Calculated properties

Calculations on Sr3Rh4Ga2 [C2/m] with DFT-r2SCAN yield a Sr-4d N(EF) per eV per Sr atom of 0.18, a Rh-4d N(EF) per eV per Rh atom of 0.65, a Ga-4s N(EF) per eV per Ga atom of 0.036 and a Ga-4p N(EF) per eV per Ga atom of 0.41. With r2SCAN+rVV10, we obtain for the (001) facet of Na4CoO3 [Cc] a specific surface energy of 0.70 J m-2. Calculations on LaCu2AlS4 [I222] with DFT-r2SCAN yield a b-axis hole mass mh,b of 0.36 m_0, an a-axis hole effective mass of 0.53 m_0 and a hole effective mass along c of 0.60 m_0. With r2SCAN+U, we obtain for Tl3Ni2CoF9 [P-3m1] a Néel temperature of 140 K, a mean-field critical temperature of 198 K, a paramagnetic Curie temperature θp of -197 K, a spin-wave bandwidth of 52 meV and a max. magnon speed of 14 km/s. With DFT-r2SCAN, we obtain for a dilute Zr solute on Mn's site in ζ-Mn2N [Pbcn] (remark: with a chemical potential of -0.04 eV for the replaced atom) an enthalpy of solution from the pure element of -0.94 eV. With DFT-r2SCAN, we obtain for NiSi [Pmmn] an rms vibrational amplitude of nickel along a single axis at T = 298 K of 0.071 Å and an rms vibrational amplitude of silicon along a single axis at T = 298 K of 0.071 Å. With DFT-r2SCAN, we obtain for ScZr2Cu3 [Cmmm] a volume magnetization μ0M of 0.18 T and an electron spin polarisation at εF of 23 %. With DFT-r2SCAN, we obtain for UCo6Ge6 [P6/mmm] a reflectivity at 450 nm of 47 %, a reflectivity at 550 nm of 47 %, a reflectivity at 633 nm of 47 % and a reflectivity at 650 nm of 47 %. With DFT-r2SCAN, we obtain for AgAlGeS4 [I-4] (for T = 300 K) a 100 × F_cubic/F_harmonic at classical thermal displacements of 18, a four-phonon percentage of the total scattering rate of heat-carrying phonons of 16 and a coherences' conductivity κC as a percentage of total lattice thermal conductivity of 4. Calculations on O-site N in grossular (Ca3Al2Si3O12) with r2SCAN with HSE06 band edges yield a (+1/+2) double donor level above the valence band of 1.05 eV, a (+1/+2) double donor level below the conduction band of 6.02 eV, a (0/+1) donor level above the valence band of 1.69 eV, a (0/+1) donor level below the conduction band of 5.38 eV, a (−1/0) acceptor level above the valence band of 3.25 eV and a (−1/0) acceptor level below the conduction band of 3.82 eV. Measurements on GaF3 (R-3c) find a bulk modulus of 28 GPa (powder, angle-dispersive X-ray diffraction up to 10 GPa). With DFT-r2SCAN, we obtain for GaF3 [Cmcm] a first-order pressure coefficient of the electronic gap of 141 meV/GPa, a calculated band gap volume deformation potential of -6.55 eV, a calculated direct band gap deformation potential ∂Eg,dir/∂ln V of -6.64 eV and a modulus of hydrostatic compression of 46.4 GPa. Calculations on hole transport in K2NiAs2 [Cmcm] with HSE06 + spin-orbit coupling yield a maximum power factor per unit relaxation time (PF/τ) at 300 K of 17 ×10¹⁰ W/(m K² s), a maximum power factor per unit relaxation time (PF/τ) at 600 K of 20 ×10¹⁰ W/(m K² s) and a maximum power factor per unit relaxation time (PF/τ) at 900 K of 22 ×10¹⁰ W/(m K² s).